Calculated properties

formula, space group, case, expt., functional, remark, result
monoclinic Nd4Al2O9, -, -, -, DFT (r2SCAN), -, bulk modulus B_0 128 GPa
hexagonal Mg3PtAl3Si2 (magnesium platinum aluminum silicide), P-62m, -, -, DFT (r2SCAN), -, interband imaginary permittivity ε″ at 3 eV 29; interband imaginary permittivity ε″ at 5 eV 7.7
Ni(111) in contact with PbWO4(001) (scheelite type), -, -, -, r2SCAN+rVV10, this method failed a lab check: a work of adhesion's change between two substrates, work of separation 0.93 J/m²; W_ad (capped at 2γ_metal) 0.93 J/m²; wetting angle 129 °
triclinic CaNbO4 (calcium niobium oxide), P-1, "(110) slab, outermost layer O, subsurface O and CaNb", -, DFT (r2SCAN), -, change in distance of the outermost O atoms from the slab midplane on relaxation 0.00 Å
hexagonal Nb6MnGa2 intermetallic, P-62m, -, -, DFT (r2SCAN), -, μ_0M 0.045 T; spin polarization at the Fermi level -15 %
Cs2Pt3USe6, Fmmm, -, -, r2SCAN+rVV10, -, 11 component of the elastic stiffness tensor in Voigt notation 64.5 GPa; 12 component of the elastic stiffness tensor in Voigt notation 14.9 GPa; 13 component of the elastic stiffness tensor in Voigt notation 31.3 GPa; 22 component of the elastic stiffness tensor in Voigt notation 29.6 GPa; 23 component of the elastic stiffness tensor in Voigt notation 16.2 GPa; 33 component of the elastic stiffness tensor in Voigt notation 64.7 GPa
monoclinic Mo2O3(PO4)2, P2_1/m, -, -, r2SCAN shifted to the HSE06 gap, -, direct optical absorption onset E_onset at 1 μm⁻¹ 3.17 eV; calculated excess of the optical onset over the energy gap 0.04 eV; direct optical absorption onset E_onset at 10 μm⁻¹ 3.81 eV; direct-transition absorption coefficient α(589 nm) 0.00 per μm; ideal solar cell efficiency for a 0.5 μm thick absorber with direct absorption only 2.4 %
hexagonal RbYSeS, P6_3mc, -, -, r2SCAN+rVV10, -, valence-band separation E_v1 − E_v2 0.00 eV
ThO2(111) [Fm-3m] covered by Sc5Si3(0001) [P6_3/mcm], -, -, -, r2SCAN+rVV10 with HSE06 band edges, this method failed a lab check: a barrier's change between two metals on one substrate, E_c − E_F at the interface 1.75 eV; E_F − E_v at the interface 4.29 eV
amorphous In72Ga12Sn9Zn7 oxide, -, -, -, r2SCAN+rVV10, a learned potential made the glass, volumetric mass density 6.56 g/cm3
Zr3MoC4, I4/mmm, -, -, PBEsol+DMFT, -, largest screened d-shell local moment in the paramagnetic phase 0.107 Bohr magnetons; instantaneous d-shell moment (maximum over sites) 1.753 Bohr magnetons; quasiparticle mass enhancement factor m*/m_b 1.055
orthorhombic ErRhGa intermetallic, Pnma, -, -, DFT (r2SCAN), -, Er 5d orbital occupancy per atom 2.0; occupied Er 5d band center relative to the Fermi level -2.58 eV; Rh 4d orbital occupancy per atom 8.4; occupied Rh 4d band center relative to the Fermi level -2.54 eV; Ga 4s orbital occupancy per atom 1.1; occupied Ga 4s band center relative to the Fermi level -6.86 eV
SrLa5BiS7, P1, -, -, DFT (r2SCAN), -, V/N 26 Å3/atom
Na2U2ZrS6, C2/m, -, -, DFT (r2SCAN), -, average Bader charge of Na 0.87 e; average Bader charge of U 1.96 e; average Bader charge of Zr 2.09 e; average Bader charge of S -1.29 e
orthorhombic BaYCuTe2Se, Cmcm, "La_Ba defect, at the chemical potential limit most favorable to the defect", -, r2SCAN+rVV10 with HSE06 band edges, -, formation energy in the +1 charge state with the Fermi level at the valence band maximum -0.17 eV; formation energy in the 0 charge state with the Fermi level at the valence band maximum 1.07 eV
tetragonal Sr2Mn2OS2F2, I4/mmm, -, -, hybrid DFT (HSE06), -, calculated min. direct gap 3.236 eV; largest on-site spin moment 4.219 Bohr magnetons
orthorhombic ZrPd4Pt intermetallic, Cmmm, -, -, DFT (r2SCAN), -, formation energy per atom -0.7 eV per atom
tetragonal BaCuSF, P4/nmm, Mn_Cu defect, -, r2SCAN with HSE06 band edges, -, "zero-phonon line for hole capture in charge state 0 2.16 eV; Franck–Condon shift for hole capture at charge 0 0.40 eV; mean phonon energy ħω for hole capture at q = 0 26 meV; Huang–Rhys factor (lower bound) for hole capture in the 0 charge state 15.0; E_em (radiative h⁺ capture, initial charge 0) 1.76 eV"
rhombohedral HgZn4S2Se3, R3m, -, -, DFT-PBEsol, -, harmonic mean of the directional hole effective masses 0.239 m_0
hexagonal Sc2CrRu3 intermetallic, P6_3/mmc, -, -, DFT (r2SCAN), -, V/N 16 Å3/atom
alpha-SnS, Pnma, -, volume 24.54 Å³/atom (diffraction), rev-vdW-DF2, -, V/N 25 Å3/atom
orthorhombic AgFe2OF5, Pmma, -, -, r2SCAN+U, -, shear modulus 38 GPa; tensile modulus 98 GPa
tetragonal Y3PSbAs, P4/mmm, superlattice with 1/1 periodicity, -, DFT (LDA), -, V/N 24 Å3/atom
orthorhombic TiNiSi, Pnma, dilute Te solute, -, DFT (r2SCAN), it replaces Si, enthalpy of solution at saturation 1.22 eV; volume difference relative to the pure host 10.0 Å³ per solute atom